Simulation summary

- francium sodium iodide (Fr2Na3I5) in C2/m: r2SCAN+rVV10 cell volume per atom 43.3 Å3/atom
- Co-Cu-Al compound Co2Cu2Al in I4/mmm: EAM (force field) cell volume per atom 12.4 Å3/atom
- ordered GeS0.75Se0.25 in I4/mmm: GGA-PBEsol cell volume per atom 19.6 Å3/atom
- Tl2Be15Ge15P32 in P-4: r2SCANh cell volume per atom 17.9 Å3/atom
- C18H20O in P-1: r2SCAN+rVV10 cell volume per atom 8.6 Å3/atom
- ordered BaGa1.5Al2.5 in P-4m2: r²SCAN cell volume per atom 23.0 Å3/atom
- CoNi2Pt8 in C2/m: r²SCAN cell volume per atom 14.3 Å3/atom
- sodium selenide (NaSe3) in Imm2: SevenNet-0 (machine-learned potential) cell volume per atom 27.0 Å3/atom
- YFeSi in Pnma: GGA-PBEsol cell volume per atom 16.0 Å3/atom
- lanthanum gold carbide (LaAu3C3) in P-3m1: r²SCAN cell volume per atom 17.5 Å3/atom
- magnesium manganite in I4_1/amd: revTPSS cell volume per atom 10.9 Å3/atom [experimental value: volume 10.88 Å³/atom (diffraction)]
- Ru12Re4Si16H in R3, non-spin-polarized: r²SCAN cell volume per atom 12.9 Å3/atom